When MgZnS₂ (space group P-4m2) is calculated with PET-OMAD-S (machine-learned potential), the average linear thermal expansion coefficient at 300 K is 4.995 10⁻⁶/K, the overall Grueneisen parameter (T = 300 K) is 0.550, the constant-pressure heat capacity (Cp) at 300 K is 89.24 J/(mol K) and the entropy at 298.15 K is 112.56 J/(mol K). When plumbous fluoride (PbF2) (space group Fm-3m) (at 10 GPa) is calculated with PET-OMAD-S (machine-learned potential), the lowest zone-center optical phonon frequency (negative if imaginary) is 171.4 cm^-1, the average linear thermal expansion coefficient at 300 K is 10.63 10⁻⁶/K, the overall Grueneisen parameter (T = 300 K) is 1.526, the constant-pressure heat capacity (Cp) at 300 K is 70.17 J/(mol K) and the entropy at 298.15 K is 98.10 J/(mol K). When PbF2 (beta, Fm-3m) at ambient pressure is measured, the standard entropy is 114.4 J/(mol K) (298.15 K). When PbF2 (cubic, Fm-3m) at ambient pressure is measured, the linear thermal expansion coefficient is 29 10⁻⁶/K (single crystal). When PbF2 (fluorite, Fm-3m) at ambient pressure is measured, the Grüneisen parameter is 2.08 (thermal expansion data). When PbF2 (β, Fm-3m) at ambient pressure is measured, the heat capacity is 17.75 cal/(mol K) (298 K). We ran DFT (PBEsol) on zinc blende magnesium monosulfide (MgS) and found that its average linear thermal expansion coefficient at 300 K is 4.629 10⁻⁶/K, its overall Grueneisen parameter (T = 300 K) is 0.504, its constant-pressure heat capacity (Cp) at 300 K is 43.92 J/(mol K) and its entropy at 298.15 K is 51.60 J/(mol K). Measurements on MgS (Fm-3m) find a heat capacity of 45.6 J/(mol K) (298 K). Measurements on MgS (cubic, Fm-3m) find a linear thermal expansion coefficient of 14.6 10⁻⁶/K and a standard entropy of 50.3 J/(mol K) (298 K). We ran r²SCAN, quasi-harmonic to first order, at constant pressure, with the electrons' part, if any on Pr2Ni5B4 (space group C2/m) and found that its heat capacity at constant pressure at 300 K (r2SCAN) is 230 J/(mol K). When Ba2OF2 (space group P-3m1) (temperature: 300) is calculated with self-consistent phonons (a learned potential corrected by r²SCAN, on DFT's structure as the potential relaxed it when warm), the lattice vibrational entropy at T = 300 K (SCPH, ML force field corrected to r2SCAN) is 167.0 J/(mol K) and the onset temperature of phonon stability (SCPH, ML potential corrected to r²SCAN) is 0.0 K. We ran PET-MAD, harmonic, on a structure that the potential relaxed and DFT didn't on K₂Nb₃Tc₃Te₆ (space group P-6) and found that its upper edge divided by lower edge of the lowest-frequency gap in the phonon spectrum computed with a machine-learning force field (1 without a gap) is 1.1, its MLIP zero-point energy E_ZPE is 23.8 meV per atom and its MLIP vibrational entropy S_vib at 298 K is 575 J/(mol K). We ran PBEsol, harmonic on TbPd₂P₂ (space group I4/mmm) and found that its edge ratio ν_high/ν_low of the lowest-frequency vibrational band gap calculated with PBEsol (1 if no gap opens) is 1.17, its PBEsol zero-point energy is 32.8 meV per atom and its vibrational entropy at 298 K (PBEsol) is 174.0 J/(mol K). We ran PET-OMAD-S (machine-learned potential) on Cs₂HgO₂ (space group I4/mmm) and found that its entropy at 298.15 K is 220.55 J/(mol K). We ran PBEsol, quasi-harmonic to first order, at constant pressure on BeSi₂As₂ (space group I-4m2) and found that its PBEsol specific heat at constant pressure at 300 K is 102.0 J/(mol K). We ran DFT (PBEsol) on TaV (space group Pm-3m) and found that its average linear thermal expansion coefficient at 300 K is 7.349 10⁻⁶/K, its overall Grueneisen parameter (T = 300 K) is 1.653, its constant-pressure heat capacity (Cp) at 300 K is 50.18 J/(mol K) and its entropy at 298.15 K is 71.44 J/(mol K). When M'-yttrium orthotantalate (YTaO4) is calculated with PET-OMAD-S (machine-learned potential), the average linear thermal expansion coefficient at 300 K is 8.137 10⁻⁶/K, the overall Grueneisen parameter (T = 300 K) is 1.331, the constant-pressure heat capacity (Cp) at 300 K is 115.68 J/(mol K) and the entropy at 298.15 K is 115.74 J/(mol K). In experiments on it, the standard entropy is 115.6 J/(mol K) (M' monoclinic, powder, 298 K, cryogenic heat capacity measurements). In experiments on YTaO4 (C2/c), the linear thermal expansion coefficient is 10 10⁻⁶/K (polycrystal, 298 to 1673 K, push-rod dilatometry). When CaPt₄Ge₁₂ (space group Im-3) is calculated with a learned potential, quasi-harmonic to first order, at constant pressure, on a structure that the potential relaxed and DFT didn't, the molar heat capacity C_p at 300 K using a machine-learning force field is 410 J/(mol K). When Ti3ReB6 (space group Amm2) is calculated with PBEsol, quasi-harmonic to first order, at constant pressure, the PBEsol specific heat at constant pressure at 300 K is 162 J/(mol K). When AgAl (space group P-6m2) is calculated with DFT (PBEsol), the entropy at 298.15 K is 71.22 J/(mol K). When RbLa₂CuTeSe₃ (space group Cmcm) (element: Rb) is calculated with PBEsol, harmonic, at constant volume, the harmonic lattice specific heat at 298 K computed with the PBEsol functional is 194.4 J/(mol K). We ran PET-OMAD-S (machine-learned potential) on AlB2-type ZrB2 (space group P6/mmm) (at 7.5 GPa) and found that its entropy at 298.15 K is 36.27 J/(mol K). When ZrB2 (C32, P6/mmm) at ambient pressure is measured, the standard entropy is 35.84 J/(mol K).